Crystal & Symmetry & Case & Theory & Remark & Magnetic moment per atom [μB per atom] & expt. \\
\hline
Cu$_{2}$MnIn & Fm$\bar{3}$m, no. 225 & - & DFT-PBEsol & - & 0.91 & saturation moment per atom 1 μB (moment per Mn) \\
TiTaVIr & F$\bar{4}$3m, no. 216 & - & DFT (r2SCAN) & - & 0.23 & - \\
TaMnS4 & P2/m & - & hybrid DFT (HSE06) & - & 0.66 & - \\
La2MoO5 & I4/m & - & r2SCAN+U & - & 0.00 & - \\
KLiFeBr$_{5}$ & C2/c, no. 15 & - & r2SCAN+U+rVV10 & - & 0.00 & - \\
Tl$_{4}$Y$_{3}$NpSe$_{8}$ & R$\bar{3}$m, no. 166 & - & r2SCAN+rVV10 & - & 0.25 & - \\
CaNi$_{5}$ & P6/mmm, no. 191 & - & DFT-PBEsol & the magnetic order is undecided & 0.34 & - \\
CrZn$_{3}$ & Cmcm, no. 63 & - & DFT (r2SCAN) & - & 0.00 & - \\
Y$_{12}$Co$_{6}$Te & Im$\bar{3}$, no. 204 & - & DFT (r2SCAN) & - & 0.10 & - \\
NiGeF$_{6}$ & R$\bar{3}$, no. 148 & - & HISS & - & 0.25 & - \\
ScZr$_{3}$In & Cmcm, no. 63 & - & DFT (r2SCAN) & - & 0.10 & - \\
CdBeO$_{2}$ & P$\bar{4}$2$_{1}$m, no. 113 & - & DFT (r2SCAN) & - & 0.00 & - \\
Mg$_{3}$TaRh$_{4}$ & Pmmm, no. 47 & - & DFT (r2SCAN) & - & 0.00 & - \\
rock salt ytterbium arsenide & - & - & HSEsol & - & 0.33 & - \\
CrRh$_{4}$CuGa$_{2}$ & P4/mmm, no. 123 & at 10 GPa & r2SCAN+rVV10 & - & 0.00 & - \\
CuPdVO6 & P-421m & - & DFT (r2SCAN) & - & 0.00 & - \\